Calculated properties

compound & symmetry & case & method & volume per atom [Å^3/atom] & expt. \\
\hline
PtMn$_4$ & C2/m, No. 12 & - & r²SCAN & 14.6 & - \\
CdCl2-type NiCl2 & R-3m & - & r²SCAN & 20.8 & volume = 20.31 Å³/atom (diffraction) \\
arsenic (As) & Pm$\bar{3}$m, No. 221 & - & rSCAN & 20.0 & As (R-3m): volume = 21.53 Å³/atom (diffraction) \\
BeRh$_5$Mg$_2$B$_2$ & P4/mbm, No. 127 & - & r²SCAN & 12.0 & - \\
barium pyroarsenate (Ba$_2$As$_2$O$_7$) & C2, No. 5 & - & r²SCAN & 18.4 & - \\
B2 CuPd & Pm-3m & - & optB86b-vdW & 13.3 & volume = 13.34 Å³/atom (diffraction) \\
K$_2$TeCl$_4$ & I4/mmm, No. 139 & - & r²SCAN & 31.3 & - \\
ZrNbC & Pnma & - & GGA-PBEsol & 15.2 & - \\
Cd$_2$C & Fm$\bar{3}$m, No. 225 & - & GGA-PBEsol & 16.2 & - \\
Hg$_{15}$Ni$_2$O$_3$ & C2/m, No. 12 & - & r²SCAN & 21.0 & - \\
IrTaGe & F$\bar{4}$3m, No. 216 & - & GGA-PBEsol & 17.7 & - \\
RhLuH$_3$ & Pm$\bar{3}$m, No. 221 & - & GGA-PBE & 9.5 & - \\
NiCoAs$_2$ & P$\bar{3}$m1, No. 164 & - & r²SCAN & 13.8 & - \\
K4TiRuO6 & Amm2 & - & r²SCAN & 16.1 & - \\
D022 TiAl3 & I4/mmm & - & AM05 & 15.5 & - \\
TiScN$_2$ & I4$_1$/amd, No. 141 & - & HSE & 10.2 & - \\
trinickel phosphide (Ni$_3$P) & R3, No. 146 & - & GGA-PBEsol & 10.7 & Ni3P (I-4): volume = 10.98 Å³/atom (diffraction) \\
Cd6Ti6O17(TeO3) & P1 & - & r²SCAN & 12.0 & - \\
CuRh & Pmmn, No. 59 & - & GGA-PBEsol & 12.6 & - \\
La2Te2S & P-3m1 & - & SevenNet-l3i5 (machine-learned potential) & 36.2 & - \\
SnPbI$_4$ & P2/m, No. 10 & - & rev-vdW-DF2 & 41.6 & - \\
LaPtGa & I41md & - & r²SCAN & 23.5 & - \\
ZrCu$_2$TeI$_4$ & I4/m, No. 87 & - & r2SCAN+rVV10 & 30.8 & - \\
B2NP & P3m1 & at 3 GPa & revPBE & 8.9 & - \\